Be₂AuGaSe₄ (space group I4̄2m) / HSE06 / lowest optical phonon at the zone centre (negative if imaginary): 45.84 cm⁻¹
CoPd₅GeSi₂ (space group Amm2) / PBEsol / lowest optical phonon at the zone centre (negative if imaginary): 50.16 cm⁻¹ / electron-phonon coupling constant λ: 0.495 / electrons' mean free path at 300 K: 4.354 nm
Mg₂ScWS₃O₃ (space group P1) / r²SCAN / lowest optical phonon at the zone centre (negative if imaginary): 108.8 cm⁻¹
Ta6AlGa (space group Pm-3) / MACE-MPA-0 (machine-learned potential) / lowest optical phonon at the zone centre (negative if imaginary): 44.64 cm⁻¹
Ba₃P₂O₂Se₆ (space group P3̄m1), -0.75% biaxial strain in the (0001) plane / PBEsol / lowest optical phonon at the zone centre (negative if imaginary): -34.09 cm⁻¹
Al2Se5 (space group C2/m), -1% uniaxial strain along [010] / rVV10 / lowest optical phonon at the zone centre (negative if imaginary): 19.28 cm⁻¹
Ru₃AlNi₂ (space group P3m1) / r²SCAN / lowest optical phonon at the zone centre (negative if imaginary): 83.22 cm⁻¹
ordered Cd₀.₇₅Zn₀.₂₅Se (space group R3m), at 3 GPa / HSE06 / lowest optical phonon at the zone centre (negative if imaginary): 26.51 cm⁻¹
CuGePS (space group R3m) / PBEsol / lowest optical phonon at the zone centre (negative if imaginary): 71.91 cm⁻¹
CsBrCl₂ (space group R3̄m) / vdW-DF-cx / lowest optical phonon at the zone centre (negative if imaginary): 61.02 cm⁻¹
Al₃BNP₃ (space group Cm), at 2 GPa / MACE-MPA-0 (machine-learned potential) / lowest optical phonon at the zone centre (negative if imaginary): 104.9 cm⁻¹
ordered Ca₂AsCl₀.₅I₀.₅ (space group R3̄m) / r²SCAN / lowest optical phonon at the zone centre (negative if imaginary): 42.87 cm⁻¹ / mean electronic relative permittivity: 5.395 / long-wavelength refractive index (mean over directions): 2.323 / birefringence (extraordinary less ordinary index): -0.167
NbIr (space group P4/mmm), -1.6% biaxial strain in the (110) plane / HSE06 / lowest optical phonon at the zone centre (negative if imaginary): 152.1 cm⁻¹
Na₂IrNi (space group R3m) / r2SCAN+D3(BJ) / lowest optical phonon at the zone centre (negative if imaginary): 141.0 cm⁻¹
MgSiO3 (space group R3c) / PBEsol / lowest optical phonon at the zone centre (negative if imaginary): 268.4 cm⁻¹ / mean electronic relative permittivity: 3.399 / mean lattice thermal conductivity at 300 K: 19.32 W/(m K) / lattice thermal conductivity across the c axis at 300 K: 19.50 W/(m K) / lattice thermal conductivity along the c axis at 300 K: 18.95 W/(m K) / mean lattice thermal conductivity at 300 K with a single isotope of each element: 19.62 W/(m K) [experiment: MgSiO3 (Pbca): electronic permittivity = 2.66 (along c, 60 K, polarised infrared reflectance); MgSiO3 (enstatite, Pbca): thermal conductivity = 4.47 W/(m K) (293 K), thermal conductivity = 4.34 W/(m K) (293 K)]
ordered SnS₀.₂₅Se₀.₂₅Te₀.₅ (space group R3m), on the lattice of Pb4SSeTe2 / MACE-MPA-0 (machine-learned potential) / lowest optical phonon at the zone centre (negative if imaginary): 27.50 cm⁻¹
MgPtPd₂ (space group P4/mmm), +2% biaxial strain in the (001) plane, other dimensions held / r²SCAN / lowest optical phonon at the zone centre (negative if imaginary): 112.3 cm⁻¹
Sr₂Sb₂O₅ (space group C2/m) / HSE06 / lowest optical phonon at the zone centre (negative if imaginary): 57.30 cm⁻¹
Sn3PbSi2 (space group Imm2), on the lattice of Sn3GeSi2 / PET-OMAD-S (machine-learned potential) / lowest optical phonon at the zone centre (negative if imaginary): 18.23 cm⁻¹
In₃BN₂P₂ (space group P4̄m2), +1.5% biaxial strain in the (001) plane, other dimensions held / PBEsol / lowest optical phonon at the zone centre (negative if imaginary): 69.18 cm⁻¹
Ga₃P₂As (space group P3m1), -1.5% biaxial strain in the (0001) plane / PBEsol / lowest optical phonon at the zone centre (negative if imaginary): 61.92 cm⁻¹ / mean lattice thermal conductivity at 300 K: 40.16 W/(m K) / lattice thermal conductivity across the c axis at 300 K: 43.69 W/(m K) / lattice thermal conductivity along the c axis at 300 K: 33.10 W/(m K) / mean lattice thermal conductivity at 300 K with a single isotope of each element: 41.62 W/(m K)
TiMoZn₄ (space group P4/mmm) / PBEsol / lowest optical phonon at the zone centre (negative if imaginary): 80.73 cm⁻¹ / resistivity from phonons at 300 K (in the basal plane): 14.42 μΩ cm / resistivity from phonons at 300 K (along c): 51.54 μΩ cm / electron-phonon coupling constant λ: 0.442 / electrons' mean free path at 300 K: 8.573 nm
CsKPdGe2 (space group P-6m2), +2% biaxial strain in the (10-10) plane, other dimensions held / PET-OMAD-S (machine-learned potential) / lowest optical phonon at the zone centre (negative if imaginary): 16.87 cm⁻¹
C11b Cr₂Al, +1% uniaxial strain along [100] / HSE06 / lowest optical phonon at the zone centre (negative if imaginary): 249.3 cm⁻¹
ScGaN2 (space group P2/m) / PBEsol / lowest optical phonon at the zone centre (negative if imaginary): 99.73 cm⁻¹
YPd₄Cu₂Cd (space group R3̄m) / PET-OMAD-S (machine-learned potential) / lowest optical phonon at the zone centre (negative if imaginary): 50.23 cm⁻¹
SrZrO3 (space group R3c) / rigid-ion Morse (force field) / lowest optical phonon at the zone centre (negative if imaginary): 11.31 cm⁻¹
LiBeAs (space group P6₃/mmc) / PBEsol / lowest optical phonon at the zone centre (negative if imaginary): -103.3 cm⁻¹
MgLaRh4 (space group F-43m) / PET-OMAD-S (machine-learned potential) / lowest optical phonon at the zone centre (negative if imaginary): 27.61 cm⁻¹
Li2TlI3 (space group P-4m2), at 1 GPa / r²SCAN / lowest optical phonon at the zone centre (negative if imaginary): 24.37 cm⁻¹ / mean electronic relative permittivity: 4.088 / long-wavelength refractive index (mean over directions): 2.022 / birefringence (extraordinary less ordinary index): -0.073
ordered Zr₀.₅Ti₁.₅Mo₃Cr (space group R3m), on the lattice of Hf3ZrMo6Cr2 / MACE-MPA-0 (machine-learned potential) / lowest optical phonon at the zone centre (negative if imaginary): 80.39 cm⁻¹
ordered In₀.₅Al₀.₅P₀.₅Sb₀.₅ (space group Pmm2), at 2 GPa / r²SCAN / lowest optical phonon at the zone centre (negative if imaginary): 66.54 cm⁻¹ / mean lattice thermal conductivity at 300 K: 23.57 W/(m K) / mean lattice thermal conductivity at 300 K with a single isotope of each element: 23.79 W/(m K)